PBEsol with the coupling to phonons run on CoLaGe3 (I4mm) finished: electronic specific heat coefficient γ = 5.61 mJ/(mol K²) [measured: Sommerfeld coefficient = 4.4 mJ/(mol K²)]
PBEsol, harmonic, at constant volume run on CsCl-type OsHf finished: constant-volume heat capacity at 298 K (PBEsol, harmonic approximation) = 47.8 J/(mol K)
a learned potential, harmonic, on a structure that the potential relaxed and DFT didn't run on WSc2O6 (P2_12_12_1) finished: upper edge divided by lower edge of the lowest-frequency gap in the phonon spectrum computed with a machine-learning force field (1 without a gap) = 1.05, MLIP zero-point energy E_ZPE = 72.7 meV/atom, S_vib (298 K, MLIP) = 155.7 J/(mol K)
PET-OMAD-S (machine-learned potential) run on antifluorite lithium telluride (Li2Te) finished: lowest Γ-point phonon frequency excluding acoustic modes (imaginary reported as negative) = 252.5 cm-1, mean coefficient of linear thermal expansion at T = 300 K = 19.25 ppm/K, heat-capacity-weighted average of the mode Grüneisen parameters at 300 K = 0.888, constant-pressure heat capacity (Cp) at 300 K = 68.76 J/(mol K), entropy at 298.15 K = 93.45 J/(mol K)
PBEsol, quasi-harmonic to first order, at constant pressure run on AlCuSc (P-62m) finished: C_p at 300 K (PBEsol) = 70.8 J/(mol K)
a learned potential, harmonic, at constant volume, on a structure that the potential relaxed and DFT didn't run on Rh6LiB4 (P-6m2) finished: harmonic vibrational heat capacity at T = 298 K using a machine-learning force field (MLFF) = 232 J/(mol K)
a learned potential, quasi-harmonic to first order, at constant pressure, on a structure that the potential relaxed and DFT didn't run on SnPd6MgB (F-43m) finished: C_p at 300 K (MLIP) = 209.7 J/(mol K)
PBEsol, quasi-harmonic to first order, at constant pressure, with the electrons' part, if any run on Nb2Zr3Si3C (P6_3/mcm) finished: C_p at 300 K (PBEsol) = 195.3 J/(mol K)
PET-OMAD-S (machine-learned potential) run on ordered Ta0.5Nb0.5C (P-3m1) finished: entropy at 298.15 K = 38.76 J/(mol K)
PBEsol, harmonic run on BaO (barium oxide) (P6_3/mmc) finished: PBEsol first phonon gap edge ratio (upper/lower, 1 if gapless) = 1, phonon zero-point energy (ZPE) with the PBEsol functional = 32.1 meV/atom, vibrational entropy at 298 K (PBEsol) = 70.2 J/(mol K), constant-volume heat capacity at 298 K (PBEsol, harmonic approximation) = 46.4 J/(mol K) [measured: BaO (Fm-3m): standard entropy = 70.42 J/(mol K) (298 K), heat capacity = 47.78 J/(mol K)]
GGA-PBEsol run on AlB2-type hafnium diboride (HfB2) finished: entropy at 298.15 K = 41.79 J/(mol K) [measured: standard entropy = 10.2 cal/(mol K) (298 K)]
PET-OMAD-S (machine-learned potential) run on Al2BSb3 (P3m1) finished: lowest Γ-point phonon frequency excluding acoustic modes (imaginary reported as negative) = 43.85 cm-1, mean coefficient of linear thermal expansion at T = 300 K = 4.115 ppm/K, heat-capacity-weighted average of the mode Grüneisen parameters at 300 K = 0.507, constant-pressure heat capacity (Cp) at 300 K = 132.06 J/(mol K), entropy at 298.15 K = 181.08 J/(mol K)
PBEsol, harmonic run on Eu2Ba2P2O (I4/mmm) finished: PBEsol first phonon gap edge ratio (upper/lower, 1 if gapless) = 1.43, phonon zero-point energy (ZPE) with the PBEsol functional = 26.6 meV/atom, vibrational entropy at 298 K (PBEsol) = 279.3 J/(mol K), constant-volume heat capacity at 298 K (PBEsol, harmonic approximation) = 165.9 J/(mol K)
PET-OMAD-S (machine-learned potential) run on α-cesium chloride (CsCl), under an applied pressure of 4.5 GPa finished: mean coefficient of linear thermal expansion at T = 300 K = 21.69 ppm/K, heat-capacity-weighted average of the mode Grüneisen parameters at 300 K = 1.834, constant-pressure heat capacity (Cp) at 300 K = 50.28 J/(mol K), entropy at 298.15 K = 86.66 J/(mol K) [measured: CsCl (CsCl type, Pm-3m) at ambient pressure: linear thermal expansion coefficient = 53 10⁻⁶/K (313 K); CsCl (Pm-3m) at ambient pressure: Grüneisen parameter = 1.97 (expansion), heat capacity = 52.5 J/(mol K) (298.15 K), standard entropy = 24.18 cal/(mol K) (298 K)]
r²SCAN+rVV10, harmonic run on CsNaTe (P4/nmm), element: Na finished: ω_upper/ω_lower of the lowest phonon gap (r2SCAN, 1 if none) = 1.34, r2SCAN zero-point vibrational energy = 17.1 meV/atom, r²SCAN-calculated S_vib at 298 K = 148.2 J/(mol K), r2SCAN Na-projected mean phonon frequency ⟨ω⟩ = 151 cm-1, sodium mean force constant ⟨F⟩ calculated with r2SCAN = 32 N/m, RMS displacement of Na along one axis at 0 K (r2SCAN) = 0.0737 angstrom
a learned potential, quasi-harmonic to first order, at constant pressure, on a structure that the potential relaxed and DFT didn't run on Mo2MnO7 (R-3) finished: C_p at 300 K (MLIP) = 187 J/(mol K)